Simulation summary

Q: What does DFT-PBEsol give for InAl7N5AsP2 (Pm)?
A: The volume per atom is 14.4 Å³/atom.

Q: What does DFT (r2SCAN) give for the nickel gallium arsenide Ni12Ga3As (P4/mmm)?
A: The d ln μ/d ln V of the magnetic moment μ is 1.73 and the bulk modulus of elasticity is 204 GPa.

Task: estimate the DFT (r2SCAN) result for SrScZrPt2 intermetallic (I-4m2).
Answer: ħω_p 2.81 eV, rms electron group velocity at EF 2.67 ×10⁵ m/s, electrical resistivity times electron MFP 19.3 ×10⁻¹⁶ Ω m², lowest plasma frequency ωp 2.75 eV, ħω_p (max) 2.94 eV and ρ0λ along the best axis 17.1 ×10⁻¹⁶ Ω m²

Task: estimate the DFT (r2SCAN) result for Y3Rh2Ga9 intermetallic (Immm).
Answer: maximum ρλ over the transport axes 31.5 ×10⁻¹⁶ Ω m²

Task: estimate the GW (G0W0 from r²SCAN) result for the magnesium cadmium zinc selenide MgCd2ZnSe4 (Pm).
Answer: calculated E_gap 2.31 eV

Task: estimate the r²SCAN+SOC result for Zr3In3Al2 intermetallic (P-62m).
Answer: DOS within ~0.2 eV of EF 0.559 states/eV per atom

Task: estimate the hybrid DFT (HSE06) result for Al replacing Ta (Al_Ta) in glassy Ta2O5 (mean value for the sites sampled) (remark: this method missed its lab check; a learned potential made the glass).
Answer: vertical level position in the gap measured from EV, charge change -1 to -2 3.07 eV and vertical (Franck–Condon) -1 → -2 transition level below the CBM 1.81 eV

Q: What does DFT (r2SCAN) give for the francium lithium fluoride Fr3Li2F5 (Fmm2)?
A: The electron effective mass along the c axis is 0.38 m₀, the electron effective mass along a is 0.39 m₀ and the me* along b is 0.51 m₀.

Q: What does DFT (r2SCAN) give for the (100) face of MgPt2In intermetallic (I4/mmm) (film 10.4 angstroms in thickness)?
A: The mean nearest-neighbour distance is 2.735 angstrom, the separation of the film's two opposite outermost atomic planes is 9.154 angstrom and the minimum interatomic distance is 2.595 angstrom.

Task: estimate the DFT (r2SCAN) result for Sr6Pt2N (P21/c) (remark: metallic, and in good metals electrons carry most of the heat).
Answer: B/G ratio 2.07, vl 3.11 km s⁻¹, transverse elastic wave velocity vt 1.69 km s⁻¹, mean acoustic wave velocity 1.88 km s⁻¹, θ_Debye 178 K and lower limit of lattice thermal conductivity 0.36 W/(m K)

Task: estimate the DFT (r2SCAN) result for the lithium copper silicide Li7CuSi2 (Pnma).
Answer: ħω_p 2.23 eV, rms electron group velocity at EF 3.99 ×10⁵ m/s, electrical resistivity times electron MFP 43.0 ×10⁻¹⁶ Ω m², lowest plasma frequency ωp 1.40 eV, ħω_p (max) 3.10 eV and ρ0λ along the best axis 24.7 ×10⁻¹⁶ Ω m²

Task: estimate the r²SCAN+rVV10 result for C10H24Cl3CuN (P-1).
Answer: average N Bader charge -1.02 e, average H Bader charge 0.05 e, average Cu Bader charge 0.95 e, average C Bader charge 0.07 e and average Cl Bader charge -0.59 e

Q: What does HSE06+SOC give for the In0.1875Al0.5Ga0.3125N/GaN heterojunction, strained to ZnO (0001) (remark: this method failed a lab check: barrier for holes)?
A: The VBM of In0.1875Al0.5Ga0.3125N relative to GaN is -0.206 eV.

Task: estimate the r²SCAN+U result for quadruple perovskite SrCu3Fe4O12 (Im-3).
Answer: C11 336 GPa, C12 130 GPa and C44 92.9 GPa

Task: estimate the DFT (r2SCAN) result for Zr4In3 intermetallic (P6/mmm).
Answer: volume per atom 22.2 Å³/atom

Q: What does hybrid DFT (HSE06) give for MgCdZn2O4 (Cmmm)?
A: The calculated E_gap is 2.53 eV.

Task: estimate the HSE06+SOC result for CB electrons in Ga4SnSb2Se (I-42m).
Answer: thermoelectric power (TEP) at 300 K with doping of 1e+18 per cubic centimetre -241 μV K⁻¹, thermoelectric power (TEP) at 300 K with doping of 1e+19 per cubic centimetre -129 μV K⁻¹ and thermoelectric power (TEP) at 300 K with doping of 1e+20 per cubic centimetre -47 μV K⁻¹

Task: estimate the DFT (r2SCAN) result for the barium lanthanum silver oxide BaLaAgO3 (P21/m).
Answer: average Bader volume per Ag atom 28.6 Å3, average Bader volume per Ba atom 26.2 Å3, average Bader volume per La atom 19.4 Å3 and average Bader volume per O atom 16.1 Å3

Q: What does r²SCAN+rVV10 give for La6Ge2AsSe3 (C2/m)?
A: The interband ε2 at 0.5 eV is 0.97, the interband ε2 at 0.75 eV is 2.8, the interband ε2 at 1 eV is 7.2, the interband ε2 at 1.25 eV is 8.9, the interband ε2 at 1.5 eV is 8.8 and the interband ε2 at 2 eV is 6.2.

Task: estimate the r²SCAN+rVV10 result for BaLaInSe4 (P21/m).
Answer: Vzz(Ba) -6.33 ×10²¹ V/m², η of the EFG at Ba 0.15, magnitude of e²qQ/h at the Ba site 36.1 MHz, highest Ba NQR frequency 18.1 MHz, Vzz(La) -10.3 ×10²¹ V/m² and η of the EFG at La 0.98

Task: estimate the DFT (r2SCAN) result for ZrCu4Zn8 intermetallic (I4/mmm).
Answer: abs. cross section per particle volume (small sphere in water, 400–700 nm) 18 μm²/μm³ and abs. cross section per particle volume (small sphere in water, 700–1350 nm) 3.9 μm²/μm³

Q: What does r²SCAN+rVV10 give for a statistically disordered mixed crystal of Bi1.25Fe0.75S3 (Pnma) (remark: The cell didn't keep the structure that is given, since its atoms moved up to 1.2 Å from their sites and it was strained by 20%, so its values are those of a distorted form)?
A: The average magnitude of the local Fe spin moment (atomic spheres) is 3.54 μ_B and the average magnitude of the local S spin moment (atomic spheres) is 0.08 μ_B.

Task: estimate the HSEsol result for orthorhombic lanthanum indium oxide.
Answer: calculated direct gap Eg^dir 4.43 eV

Q: What does PET-OMat-S (machine-learned potential) give for L12 Fe3Ga (Pm-3m) (-2% biaxial strain in the (001) plane)?
A: The min. optical phonon freq. at Γ (imag. as negative) is 177.7 cm^-1.

Q: What does r²SCAN+SOC give for free holes in magnesium gold oxide MgAuO2 (Cmmm) (remark: The undoped crystal's own electrons and holes change the coefficient by 10 μV/K or more up to 10²⁰ per cm³ at 300 K, up to 10²⁰ at 600 K and up to 10²¹ at 900 K, and the second set's often at heavier doping and lower temperature too. Those values, of which some even have their sign reversed, hang on the overlap, and on giving electrons and holes the same relaxation time. r2SCAN can close a real gap. HSE06 gives these bands a gap of 0.37 eV)?
A: The thermoelectric power (TEP) at 600 K with doping of 1e+18 per cubic centimetre is 1 μV K⁻¹, the thermoelectric power (TEP) at 600 K with doping of 1e+19 per cubic centimetre is 2 μV K⁻¹, the thermoelectric power (TEP) at 600 K with doping of 1e+20 per cubic centimetre is 9 μV K⁻¹ and the thermoelectric power (TEP) at 600 K with doping of 1e+21 per cubic centimetre is 48 μV K⁻¹.

Task: estimate the DFT (r2SCAN) result for La2Pd6SiB (R-3m).
Answer: volume per atom 18.1 Å³/atom

Task: estimate the DFT (r2SCAN) result for BaMg10Ag2 intermetallic (Fmmm).
Answer: real part of the dielectric constant at a wavelength of 633 nm -21 and ε″(633 nm) 15

Task: estimate the HSE06+D3 result for half-Heusler hafnium nickel stannide.
Answer: magnetic moment per atom 0.00 μ_B/atom

Task: estimate the r²SCAN+U result for the barium scandium molybdenum oxide Ba2ScMoO6 (I4/mmm).
Answer: volume per atom 13.8 Å³/atom

Q: What does DFT (r2SCAN) give for Ta5NbW6 intermetallic (Immm)?
A: The color coordinate L* is 76, the CIELAB a* is 4, the CIELAB yellow-blue coordinate b* is 0.00 and the colour coordinate C* (CIELAB) is 4.

Task: estimate the GW (G0W0 from r²SCAN) result for YOF (Pnma).
Answer: calculated direct gap Eg^dir 7.47 eV, QP weight at the VBM 0.79, Z_CBM 0.87, calculated band gap with SOC 7.47 eV and calculated spin-orbit-corrected direct band-gap energy 7.47 eV
As measured, YOF (R-3m) has a band gap of 7.2 eV (powder).

Task: estimate the DFT (r2SCAN) result for PdAuSn2 intermetallic (P-3m1).
Answer: interband ε2 at 3 eV 7.8 and interband ε2 at 5 eV 4.6